First-principles data

Q: What does r2SCAN+U+rVV10 give for C₁₀H₃₂CoN₆O₁₆S₂ in P1̄, no. 2?
A: The hole eff. mass (2° from a) is 15 m0.

Task: estimate the r2SCAN meta-GGA result for PtYSb in Pnma, no. 62.
Answer: volume per atom 21.9 Å^3/atom
Experimentally, PtYSb (F-43m) has a volume of 23.05 Å³/atom (diffraction).

Q: What does r2SCAN+rVV10 give for BiZr in P4/nmm, no. 129?
A: The unscreened Drude plasma frequency ħω_p is 4.48 eV, the lowest bare plasma energy over all polarisations is 2.54 eV, the lowest volume plasmon energy Ep is 16.49 eV, the solar absorptance of an opaque sample is 47 %, the T_vis of a 10 nm film is 20 % and the hyperbolic window width is 0.06 eV.

Task: estimate the r2SCAN+rVV10 result for Au₂BaGeTe₂S₂ in C2, no. 5.
Answer: number of electrons in occupied 5p states per Ba atom 6.0, centroid of the occupied Ba 5p PDOS (E_VBM = 0) -13.54 eV, number of electrons in occupied 5d states per Au atom 9.7, centroid of the occupied Au 5d PDOS (E_VBM = 0) -3.54 eV, number of electrons in occupied 4s states per Ge atom 1.3 and centroid of the occupied Ge 4s PDOS (E_VBM = 0) -9.98 eV

Q: What does r2SCAN+rVV10 give for amorphous C57B35Si8 at 2.946 g/cm³ (remark: a learned potential made the glass; the glass is under strong stress)?
A: The harmonic phonon specific heat at 100 K is 0.118 kJ/(kg K), the harmonic phonon specific heat at 150 K is 0.280 kJ/(kg K), the harmonic phonon specific heat at 200 K is 0.465 kJ/(kg K), the harmonic phonon specific heat at 250 K is 0.649 kJ/(kg K), the harmonic phonon specific heat at 300 K is 0.821 kJ/(kg K) and the harmonic phonon specific heat at 400 K is 1.11 kJ/(kg K).

Task: estimate the r2SCAN meta-GGA result for InPd₈Mg₂ in C2/m, no. 12.
Answer: Pd 4d PDOS at EF (states/eV/Pd atom) 0.26, In 5s PDOS at EF (states/eV/In atom) 0.079 and In 5p PDOS at EF (states/eV/In atom) 0.35

Task: estimate the r2SCAN meta-GGA result for CuSeO4 in P-1 (at 300 K).
Answer: third-order anharmonic force in classically sampled thermal configurations as a percent of the harmonic force 17

Q: What does r2SCAN+rVV10 give for HgIn(011̄2) deposited on Ti₃Al(101̄0)?
A: The interfacial work of separation is 2.51 J/m2, the d_min (film–substrate) is 2.74 Å and the contact potential difference Φ(HgIn) − Φ(Ti₃Al) is 0.516 eV.

Task: estimate the r2SCAN meta-GGA result for Ru2TiAl3 in Amm2.
Answer: mass density 6.430 g/cc, average nearest-neighbor distance ⟨dNN⟩ 2.590 Å, a 4.393 Å, b-axis length 4.412 Å, c 8.818 Å and mean separation ⟨d⟩ between aluminum and its 14 closest neighbors 2.831 Å

Task: estimate the r2SCAN+rVV10 result for Bi₂GeSe₄ in R3m, no. 160.
Answer: square root of the per-axis mean-square displacement (MSD) of Bi at 0 K 0.037 Å, square root of the per-axis mean-square displacement (MSD) of Ge at 0 K 0.050 Å and square root of the per-axis mean-square displacement (MSD) of Se at 0 K 0.046 Å

Task: estimate the r2SCAN meta-GGA result for InPdLa₂O₆ in P2₁/c, no. 14.
Answer: shear elastic modulus 52.9 GPa, E 143 GPa, Poisson's ratio 0.35, mass density 7.23 g/cc, bulk modulus B 155 GPa and universal anisotropy 0.18

Task: estimate the r2SCAN+rVV10 and r2SCAN result for Bi₂S₃ in C2/m, no. 12.
Answer: mean polar LO phonon energy 28 meV

Q: What does r2SCAN meta-GGA give for CrCa₅N₅ in Pbcm, no. 57?
A: The magnetization M is 0.00 μ_B/atom.

Task: estimate the r2SCAN meta-GGA result for Mo₄P₅ in I4₁md, no. 109.
Answer: ΔHf -0.50 eV per atom

Task: estimate the HSE06+SOC result for an Al₀.₆₂₅Ga₀.₃₇₅As/GaAs₀.₇₅Sb₀.₂₅ heterostructure on a (001) GaAs substrate.
Answer: conduction band offset (GaAs₀.₇₅Sb₀.₂₅ relative to Al₀.₆₂₅Ga₀.₃₇₅As) -0.264 eV, valence band offset (Al₀.₆₂₅Ga₀.₃₇₅As relative to GaAs₀.₇₅Sb₀.₂₅) -0.750 eV, calculated Eg(Al₀.₆₂₅Ga₀.₃₇₅As) 1.955 eV and calculated Eg(GaAs₀.₇₅Sb₀.₂₅) 0.941 eV

Task: estimate the r2SCAN meta-GGA result for Ni₂YC₂ in Pm, no. 6.
Answer: ΔHf -0.32 eV per atom

Q: What does HSE06 hybrid DFT give for Ba3P2S8 in P-3m1?
A: The calculated smallest direct band-gap energy Eg,dir is 3.11 eV, the mass density is 3.59 g/cc and the signed distance to the hull of all other phases (positive above) is 10 meV per atom.

Q: What does r2SCAN+rVV10 give for MoW₃Te₂Se₄S₂ in P3m1, no. 156?
A: The unscreened plasma frequency is 0.52 eV, the Fermi velocity vF (rms) is 1.84 ×10⁵ m/s, the ρλ is 364 ×10⁻¹⁶ Ω m², the lowest free-carrier plasma energy is 0.00 eV, the maximum Drude plasma frequency is 0.64 eV and the ρλ along the most favorable axis is 243 ×10⁻¹⁶ Ω m².

Q: What does r2SCAN meta-GGA give for Mn2SiSe4 in Pnma?
A: The hull distance is 7 meV per atom, the cohesive energy (E_coh) is 3.79 eV per atom and the mass density is 4.69 g/cc.
As measured, it has a density of 4.66 g/cm³ (orthorhombic, X-ray density).

Q: What does optB88-vdW give for MnCsBr₃ in P6₃/mmc, no. 194?
A: The bulk elastic modulus is 18 GPa.

Q: What does HISS give for AlY₂Si₂ in Immm, no. 71 (-1% biaxial strain in the (001) plane) (remark: without LO-TO splitting)?
A: The top zone-centre optical mode is 419 cm-1.

Task: estimate the r2SCAN meta-GGA result for Sr2SnS3F2 in Pnma.
Answer: volume per atom 21.0 Å^3/atom
Experiment gives it a volume of 20.79 Å³/atom (diffraction).

Q: What does r2SCAN+SOC give for electron transport in tetragonal HgAg₂I₄?
A: The (S²σ/τ)_max at T = 300 K subject to abs(S) ≥ 100 μV/K is 1.9 ×10¹⁰ W/(m K² s) and the (S²σ/τ)_max at T = 600 K subject to abs(S) ≥ 100 μV/K is 6.5 ×10¹⁰ W/(m K² s).

Task: estimate the r2SCAN meta-GGA result for Ni₂Zr₆N in C2/m, no. 12.
Answer: average net Bader charge per Zr atom 0.99 e, average net Bader charge per Ni atom -1.99 e and average net Bader charge per N atom -1.96 e

Q: What does r2SCAN+SOC give for electron transport in PdNi₃TiZrHfAs₄ in Pm, no. 6 (remark: The undoped crystal's own electrons and holes change the coefficient by 10 μV/K or more up to 10²¹ per cm³ at 300 K, up to 10²¹ at 600 K and up to 10²¹ at 900 K, and the second set's often at heavier doping and lower temperature too. Those values hang on the overlap, and on giving electrons and holes the same relaxation time. r2SCAN can close a real gap. HSE06 gives these bands no gap)?
A: The thermoelectric power at 900 K and a carrier density of 1e+18 cm⁻³ is -13 uV/K, the thermoelectric power at 900 K and a carrier density of 1e+19 cm⁻³ is -14 uV/K, the thermoelectric power at 900 K and a carrier density of 1e+20 cm⁻³ is -18 uV/K and the thermoelectric power at 900 K and a carrier density of 1e+21 cm⁻³ is -54 uV/K.

Q: What does r2SCAN+U give for NiCaP₄O₁₂ in C2/c, no. 15 (at 300 K)?
A: The volumetric heat capacity at constant volume is 2.08 MJ/(m³ K).

Q: What does r2SCAN with HSE06 band edges give for V_O in T-TaYO₄ in I4₁/a, no. 88 (remark: further charges may be stable)?
A: The number of unpaired electrons in the +2 charge state is 0.00, the number of unpaired electrons in the +1 charge state is 1 and the number of unpaired electrons in the 0 charge state is 0.00.

Q: What does r2SCAN+rVV10 give for As8Se9 in R-3m?
A: The ε2^inter(3 eV) is 29 and the ε2^inter(5 eV) is 4.6.

Q: What does r2SCAN+U give for Co₂La₇SrLiO₁₆ in P1, no. 1?
A: The magnetization M is 0.00 μ_B/atom.

Q: What does r2SCAN meta-GGA give for Au₂Pd₅Ta in I4/mmm, no. 139?
A: The elastic tensor component C11 is 253 GPa, the elastic tensor component C12 is 157 GPa, the elastic tensor component C13 is 154 GPa, the elastic tensor component C33 is 228 GPa, the elastic tensor component C44 is 58.1 GPa and the elastic tensor component C66 is 88.7 GPa.

Q: What does optB88-vdW give for an AlCuNi₂(100) slab in I4̄m2, no. 119 (7.1 Å film)?
A: The work function φ is 4.55 eV.

Q: What does r2SCAN with HSE06 band edges give for Yᵢ in BiY₃O₇ in P1̄, no. 2 (in equilibrium with the phases into which the crystal would decompose) (remark: further charges may be stable)?
A: The formation energy (EF = Eg/2) is 4.52 eV.